Compound & Space group & System & Functional & Remark & Result & expt. \\
\hline
Mg2BaSb2 & P-3m1 & 4.5 GPa & DFT (PBEsol) & - & softest optical mode frequency at q = 0 (negative if unstable) 77.51 1/cm; direction-averaged lattice contribution to the thermal conductivity at 300 K 9.385 W m⁻¹ K⁻¹; κ_L (⊥ c, 300 K) 9.373 W m⁻¹ K⁻¹; κ_ph ∥ c at 300 K 9.409 W m⁻¹ K⁻¹; average κ_L at 300 K (isotopically pure) 9.577 W m⁻¹ K⁻¹ & - \\
Li4BH4Cl3 & Cmc21 & - & DFT (r2SCAN) & - & E_f -1.21 eV per atom & - \\
Zn2SeTe & P-4m2 & 6 GPa & DFT (PBEsol) & - & softest optical mode frequency at q = 0 (negative if unstable) 50.62 1/cm; direction-averaged lattice contribution to the thermal conductivity at 300 K 10.75 W m⁻¹ K⁻¹; κ_L (⊥ c, 300 K) 11.11 W m⁻¹ K⁻¹; κ_ph ∥ c at 300 K 10.02 W m⁻¹ K⁻¹; average κ_L at 300 K (isotopically pure) 11.18 W m⁻¹ K⁻¹ & - \\
TaK2SbO6 & Fm-3m & element: Sb & r2SCAN, harmonic & - & lowest Γ-point optical phonon frequency (r2SCAN, negative if imaginary) 155 1/cm; r2SCAN maximum zone-center phonon frequency without the nonanalytic correction 887 1/cm; lowest r2SCAN phonon frequency at zone-boundary points q = G/2 (negative if imaginary) 106 1/cm; phonon ω_min (r2SCAN, negative if imaginary, else 0) 0 1/cm; highest lattice vibrational frequency from the r2SCAN meta-GGA 887 1/cm; average phonon frequency (r2SCAN) 341 1/cm & - \\
BePbGeO4 & I-4 & - & DFT (r2SCAN) & - & magnetic moment 0.00 Bohr magnetons per atom & - \\
LiNa2P & F-43m & - & DFT (r2SCAN) & - & theoretical density 1.94 g/cc; energy of cohesion 2.28 eV per atom & - \\
Hf2NCl2 & P-3m1 & - & r2SCAN+rVV10 & - & magnetic moment 0.00 Bohr magnetons per atom & - \\
CsCl-type YRh & - & - & DFT (r2SCAN) & - & volume 19.9 Å³ per atom & volume 19.77 Å³/atom (diffraction) \\
Cu7K5P4 & P-3m1 & - & DFT (r2SCAN) & - & E_f -0.34 eV per atom & - \\
CrVLi2O4 & C2/m & uniaxial [001] strain of +3%, laterally clamped & DFT (PBE) & - & mean distance to the closest neighbouring atom 2.045 Å; shortest O–X distance (X in the first shell) 2.011 Å; d_max from O to its first coordination shell 2.207 Å & - \\
KHgAs & Cmcm & - & r2SCAN+rVV10 & without LO-TO splitting & maximum zone-center phonon frequency (no LO-TO splitting) 230 1/cm & - \\
antifluorite dilithium selenide & - & - & DFT (r2SCAN) & - & volume 17.8 Å³ per atom & volume 18.05 Å³/atom (diffraction) \\
SnNa2S3 & C2/m & - & r2SCAN+rVV10 & - & E_f -1.05 eV per atom & - \\
NbCu4S4Cl & C2 & - & hybrid DFT (HSE06) & - & computed E_g (direct) 2.44 eV & - \\
TiZrTe6 & Pm & - & r2SCAN+rVV10 & - & sliding energy barrier 2.44 meV/Å²; interlayer slip barrier (harder-to-shear interface if there are two) 2.44 meV/Å² & - \\
Sn2LiSb2 & R-3m & - & isotropic Eliashberg theory in PBEsol & - & superconducting transition temperature from isotropic Eliashberg theory 1.8 K & - \\